First-principles data

At the r2SCAN level, MgMn2P2 (I4/mmm) shows a maximum on-site magnetic moment of 1.89 μB, a μ_0M_s of 0.65 T, an absolute spin polarisation at the Fermi level of 33 % and an energetic preference for ferromagnetism over the lowest-lying alternative ordering of 18 meV per magnetic atom.
According to r2SCAN, Th5Mn2Fe4Si6 (I4mm) has a maximum on-site magnetic moment of 3.42 μB, a μ_0M_s of 0.00 T, an absolute spin polarisation at the Fermi level of 0.0 % and an energetic preference for ferromagnetism over the lowest-lying alternative ordering of -56 meV per magnetic atom.
According to BEEF-vdW, Gd2BiO4Cl (P4mm) has a maximum on-site magnetic moment of 6.80 μB, a μ_0M_s of 0.00 T and an energetic preference for ferromagnetism over the lowest-lying alternative ordering of -5 meV per magnetic atom.
At the r2SCAN level, Co21Ir2B6 (Fm-3m) (remark: the magnetic order is undecided) shows a maximum on-site magnetic moment of 2.08 μB, a μ_0M_s of 1.31 T and an absolute spin polarisation at the Fermi level of 48 %.
At the PBE level, zinc-blende MnSe (F-43m) shows a maximum on-site magnetic moment of 4.01 μB, a μ_0M_s of 0.00 T and an energetic preference for ferromagnetism over the lowest-lying alternative ordering of -239 meV per magnetic atom.
At the r2SCAN level, scandium monosulfide (P-6m2) shows a maximum on-site magnetic moment of 0.43 μB, a μ_0M_s of 0.28 T, an absolute spin polarisation at the Fermi level of 14 % and an energetic preference for ferromagnetism over the lowest-lying alternative ordering of 41 meV per magnetic atom.
According to HSE06, molybdenum trifluoride (R-3c) has a maximum on-site magnetic moment of 1.71 μB, a μ_0M_s of 0.00 T and an energetic preference for ferromagnetism over the lowest-lying alternative ordering of -60 meV per magnetic atom. In the lab, it shows an ordered moment of 3 μB (distorted ReO3 type, for Mo).
At the r2SCAN level, Mo6Co16Si7 (Fm-3m) (remark: the magnetic order is undecided) shows a maximum on-site magnetic moment of 1.11 μB, a μ_0M_s of 0.59 T and an absolute spin polarisation at the Fermi level of 1 %.
According to r2SCAN, Mn3CrSe4 (Pmn21) has a maximum on-site magnetic moment of 4.25 μB, a μ_0M_s of 0.06 T and an energetic preference for ferromagnetism over the lowest-lying alternative ordering of -79 meV per magnetic atom.
At the r²SCAN+rVV10 level, AgFeSe2 (Pc) shows a maximum on-site magnetic moment of 3.50 μB, a μ_0M_s of 0.00 T, an absolute spin polarisation at the Fermi level of 0.0 % and an energetic preference for ferromagnetism over the lowest-lying alternative ordering of -188 meV per magnetic atom.
At the r²SCAN+rVV10 level, CaFeSbBr7 (P-1) (remark: the magnetic order is undecided) shows a maximum on-site magnetic moment of 3.58 μB, a μ_0M_s of 0.15 T and an energetic preference for ferromagnetism over the lowest-lying alternative ordering of 0.0 meV per magnetic atom.
According to r2SCAN, K2Fe3As4 (Ibam) has a maximum on-site magnetic moment of 2.74 μB, a μ_0M_s of 0.00 T and an energetic preference for ferromagnetism over the lowest-lying alternative ordering of -245 meV per magnetic atom.
According to PBE, Y3Co4 (Cmcm) has a maximum on-site magnetic moment of 1.49 μB, a μ_0M_s of 0.00 T, an absolute spin polarisation at the Fermi level of 0.0 % and an energetic preference for ferromagnetism over the lowest-lying alternative ordering of -2 meV per magnetic atom.
According to r2SCAN, NaNiF3 (Cmcm) has a maximum on-site magnetic moment of 1.71 μB, a μ_0M_s of 0.00 T and an energetic preference for ferromagnetism over the lowest-lying alternative ordering of -12 meV per magnetic atom. In the lab, NaNiF3 (orthorhombic, Pnma) shows an ordered moment of 2 μB (for Ni, 4.2 K). In the lab, NaNiF3 (phase not stated) shows a saturation moment per atom of 0.0118 μB (in a saturating field, 77 K, weak ferromagnetic moment of canted antiferromagnet).
At the PBE level, perovskite yttrium chromite shows a maximum on-site magnetic moment of 2.25 μB, a μ_0M_s of 0.00 T and an energetic preference for ferromagnetism over the lowest-lying alternative ordering of -42 meV per magnetic atom. Measurements on it find an ordered moment of 2.45 μB (orthorhombic perovskite, for Cr, 12 K, neutron powder diffraction).
At the r²SCAN+rVV10 level, Rb2NiVCl6 (Fm-3m) shows a maximum on-site magnetic moment of 2.52 μB, a μ_0M_s of 0.25 T and an energetic preference for ferromagnetism over the lowest-lying alternative ordering of 15 meV per magnetic atom.
According to r2SCAN, ZrMn2Si2 (I4/mmm) has a maximum on-site magnetic moment of 2.33 μB, a μ_0M_s of 0.72 T, an absolute spin polarisation at the Fermi level of 14 % and an energetic preference for ferromagnetism over the lowest-lying alternative ordering of 20 meV per magnetic atom.
According to r2SCAN, K2PtH2F2 (I4/mmm) has a maximum on-site magnetic moment of 0.30 μB, a μ_0M_s of 0.00 T, an absolute spin polarisation at the Fermi level of 0.0 % and an energetic preference for ferromagnetism over the lowest-lying alternative ordering of -12 meV per magnetic atom.
According to r2SCAN, GdHfN2 (R-3m) has a maximum on-site magnetic moment of 6.91 μB, a μ_0M_s of 0.00 T, an absolute spin polarisation at the Fermi level of 0.0 % and an energetic preference for ferromagnetism over the lowest-lying alternative ordering of -1 meV per magnetic atom.
According to r²SCAN+U, CrWO3 (R32) has a maximum on-site magnetic moment of 2.46 μB, a μ_0M_s of 0.00 T and an energetic preference for ferromagnetism over the lowest-lying alternative ordering of -213.6 meV per magnetic atom.
According to r²SCAN+U, BiCoO3 (Pcca) has a maximum on-site magnetic moment of 2.80 μB, a μ_0M_s of 0.00 T and an energetic preference for ferromagnetism over the lowest-lying alternative ordering of -141 meV per magnetic atom. As measured, BiCoO3 (tetragonal perovskite, P4mm) has an ordered moment of 3.24 μB (for Co, 5 K, neutron powder diffraction).
At the r2SCAN level, ScHf2Ni9 (R-3m) (remark: the magnetic order is undecided) shows a maximum on-site magnetic moment of 0.09 μB, a μ_0M_s of 0.03 T, an absolute spin polarisation at the Fermi level of 69 % and an energetic preference for ferromagnetism over the lowest-lying alternative ordering of 1 meV per magnetic atom.
According to PBE, K2MnTiS4 (C2) has a maximum on-site magnetic moment of 3.79 μB, a μ_0M_s of 0.00 T and an energetic preference for ferromagnetism over the lowest-lying alternative ordering of -2 meV per magnetic atom.
At the r2SCAN level, Li2Fe3Ni9AlP6 (P-6) shows a maximum on-site magnetic moment of 2.42 μB, a μ_0M_s of 0.32 T, an absolute spin polarisation at the Fermi level of 21 % and an energetic preference for ferromagnetism over the lowest-lying alternative ordering of 7 meV per magnetic atom.
According to r2SCAN, TiFeH3 (Cmcm) has a maximum on-site magnetic moment of 1.24 μB, a μ_0M_s of 0.00 T, an absolute spin polarisation at the Fermi level of 0.0 % and an energetic preference for ferromagnetism over the lowest-lying alternative ordering of -99 meV per magnetic atom.
At the r²SCAN+U level, Sr2Ca2Fe4O11 (C2) shows a maximum on-site magnetic moment of 3.79 μB, a μ_0M_s of 0.00 T and an energetic preference for ferromagnetism over the lowest-lying alternative ordering of -68 meV per magnetic atom.
According to r²SCAN+U, Ni12Fe11TiO32 (R32) (remark: the magnetic order is undecided) has a maximum on-site magnetic moment of 3.93 μB, a μ_0M_s of 0.12 T and an energetic preference for ferromagnetism over the lowest-lying alternative ordering of -143 meV per magnetic atom.
At the r2SCAN level, GdHfRe4 (P63mc) shows a maximum on-site magnetic moment of 7.07 μB, a μ_0M_s of 0.74 T, an absolute spin polarisation at the Fermi level of 2 % and an energetic preference for ferromagnetism over the lowest-lying alternative ordering of 2 meV per magnetic atom.
According to r2SCAN, VCrB4 (R3m) has a maximum on-site magnetic moment of 0.73 μB, a μ_0M_s of 0.00 T, an absolute spin polarisation at the Fermi level of 0.0 % and an energetic preference for ferromagnetism over the lowest-lying alternative ordering of -22 meV per magnetic atom.
At the r²SCAN+U level, TiCl3 (P-1) shows a maximum on-site magnetic moment of 0.79 μB, a μ_0M_s of 0.00 T and an energetic preference for ferromagnetism over the lowest-lying alternative ordering of -33 meV per magnetic atom.
According to r²SCAN+U, K2FeAuF6 (Fm-3m) has a maximum on-site magnetic moment of 4.02 μB, a μ_0M_s of 0.00 T and an energetic preference for ferromagnetism over the lowest-lying alternative ordering of -22 meV per magnetic atom.
At the r²SCAN+rVV10 level, FeVO3 (C2/m) shows a maximum on-site magnetic moment of 3.54 μB, a μ_0M_s of 0.69 T, an absolute spin polarisation at the Fermi level of 100 % and an energetic preference for ferromagnetism over the lowest-lying alternative ordering of -55 meV per magnetic atom. Experiment gives FeVO3 (phase not stated) a saturation moment per atom of 0.03 μB (4.2 K, at 11 kG, weak net moment, vibrating coil magnetometer).